First-principles data

Calculations on Li2CoMn3O8 (No. 166) with r²SCAN+U yield a bulk modulus (K) of 122 GPa.
With DFT-r2SCAN, we obtain for LaAuN (No. 139) a theoretical minimum direct band gap of 0.72 eV and a theoretical E_g^SOC of 0.49 eV.
Calculations on Li4TaNb3O12 (No. 146) with DFT-r2SCAN yield an electron DOS mass m_de of 9.7 m₀, a conduction band effective density of states N_c at 300 K of 7.6e+20 per cm³, a gap to the next-higher conduction band of 0.00 eV, an effective hole mass of 4.4 m₀, an effective hole mass for density of states calculations of 6.0 m₀ and a 300 K effective density of valence-band states N_V of 3.7e+20 per cm³.
Calculations on MgTa3Ru4 (No. 47) with DFT-r2SCAN yield an average Bader volume of Mg of 5.0 Å3, an average Bader volume of Ta of 13.4 Å3 and an average Bader volume of Ru of 19.6 Å3.
With r²SCAN+rVV10, we obtain for Ta2Se (No. 194) a theoretical energy band gap of 0.00 eV. Measurements on Ta2Se (P4/nmm) find a band gap of 0 eV (a metal, no gap).
Calculations on an O atom occupying an As lattice site (O_{As}) in Ga4AsP3 (No. 215) (defect formation energy minimized over growth conditions) with r²SCAN with HSE06 band edges (remark: further charges may be stable) yield a formation energy with the Fermi level at midgap of 2.12 eV.
With r²SCAN+U, we obtain for FrNiCoF6 (No. 74) a magnetic moment per atom of 0.22 μB/atom.
Calculations on RaBaSi (No. 62) with DFT-r2SCAN yield a D_calc of 5.36 g/cm3 and a cohesive energy per atom of 3.10 eV/atom.
With DFT-r2SCAN, we obtain for MgRh2O6 (No. 162) a lowest optical phonon frequency at Γ (imaginary shown as negative) of 191.2 cm⁻¹.
Calculations on a (100) slab of CsCrP2O7 (No. 14) (O-terminated, with O beneath, from the bulk band edges) with r²SCAN+U yield a conduction band minimum below the vacuum level of 3.61 eV.
Calculations on Sc6GeP2Se3 (C2/m) with DFT-r2SCAN yield a stiffness matrix element C44 of 81.9 GPa, a stiffness matrix element C55 of 55.2 GPa, a stiffness matrix element C66 of 51.1 GPa, a stiffness matrix element C15 of 15.3 GPa, a stiffness matrix element C25 of -7.2 GPa and a stiffness matrix element C35 of -5.5 GPa.
Calculations on alpha-sodium iridate with PBE+D3 yield a magnetic moment per atom of 0.17 μB/atom.